DFT results

We ran r²SCAN on the (001) surface plane of orthorhombic Ca2Pd2Cd (space group Immm) and found that its surface energy per unit area is 0.8 J m-2.

When tetragonal LiYO2 is calculated with r2SCAN+rVV10, the ΔEf is -3.2 eV atom⁻¹.

When CaCu3Mn3RuO12 (space group R-3) is calculated with r²SCAN, the calculated Eg is 0.0 eV.

When hexagonal CrBe2C2 (space group P63/mmc) is calculated with r²SCAN, the density is 4.23 g cm⁻³, the E_coh is 5.32 eV atom⁻¹ and the total DOS at the Fermi energy is 0.18 per eV per atom.

We ran PBEsol on β-PbO2 (space group P42/mnm) and found that its density is 9.306 g cm⁻³, its mean nearest-neighbour distance is 2.174 Å, its a is 4.999 Å, its c-axis length is 3.416 Å and its average Pb-site bond length (6 nearest neighbors) is 2.181 Å. As measured, PbO2 (P42/mnm) has a density of 9.37 g/cm³ (298 K) and a = 4.946, c = 3.379 Å (rutile).

When monoclinic LaFe3O6 (space group C2/m) is calculated with r2SCAN+U (remark: or more), the m*e along the heaviest axis is 50 m_0 and the largest principal effective mass of holes is 50 m_0.

We ran the Bethe-Salpeter equation (on r2SCAN's bands) on γ-NH4Br (space group P4/nmm) and found that its BSE binding energy of the lowest singlet exciton is 0.578 eV, its E(first bright exciton) − E(S1) is 55 meV and its total oscillator strength per unit volume of the lowest-energy bright exciton is 1.97 per nm³.

When cubic Li2PtAl (space group F-43m) is calculated with PET-OMAD-S (machine-learned potential), the incompressibility is 87 GPa.

We ran RPBE on cubic Mg2Si (space group Fm-3m) (uniaxial [111] strain of +1%) and found that its volume is 22 A^3/atom. Measurements on unstrained Mg2Si (Fm-3m) find a volume of 21.34 Å³/atom (diffraction).

We ran the Bethe-Salpeter equation (on r2SCAN's bands) on L-SbOF and found that its BSE binding energy of the lowest singlet exciton is 0.491 eV, its E(first bright exciton) − E(S1) is 34 meV, its offset above S1 of the lowest singlet exciton that is not optically dark is 34 meV and its singlet–triplet energy gap ΔEST is 539.6 meV.

We ran PBE on anatase TiO2 (space group I41/amd) (pressure: 6 GPa) and found that its calculated Eg is 2.1 eV. When TiO2 (anatase, I41/amd) at ambient pressure is measured, the band gap is 3.2 eV.

When alpha-quartz SiO2 is calculated with Vashishta (force field), the volume is 13 A^3/atom. When it is measured, the volume is 12.58 Å³/atom (diffraction).